Calculated properties

| formula | symmetry | case | functional | atomic volume [Å^3/atom] | experiment |
|---|---|---|---|---|---|
| TaPt | Cmcm | - | EAM (force field) | 17 | - |
| Ag2HgSnSe2Te2 | C2 | - | DFT-r2SCAN | 31 | - |
| Ti5Pt4Al | P4/mmm | - | MACE-MPA-0 (machine-learned potential) | 16 | - |
| Sc3MgPd4 | I4/mmm | - | DFT-r2SCAN | 17 | - |
| CrCoIrAl | F-43m | - | DFT-r2SCAN | 13 | - |
| Pb4CGe3 | Amm2 | - | DFT-PBEsol | 30 | - |
| NaPtO6I | P312 | - | DFT (LDA) | 13 | - |
| selenium(IV) oxide (SeO2) | Pmc2_1 | (010) biaxial strain, ε = -1% | r²SCAN+D3(BJ) | 14 | unstrained SeO2 (P42/mbc): volume = 14.65 Å³/atom (173 K, diffraction) |
| AcGe3 | R-3m | - | DFT-r2SCAN | 24 | - |
| zinc silicon arsenide (ZnSiAs2) | R3m | - | DFT-PBEsol | 22 | - |
| TiSn2S3Se3 | R3 | -2% [11-20] uniaxial strain | r²SCAN+D3(BJ) | 24 | - |
| C7H11NO5 | P-1 | +1% [010] uniaxial strain | r²SCAN+D3(BJ) | 9 | unstrained C7H11NO5 (P-1): volume = 9.05 Å³/atom (295 K, diffraction) |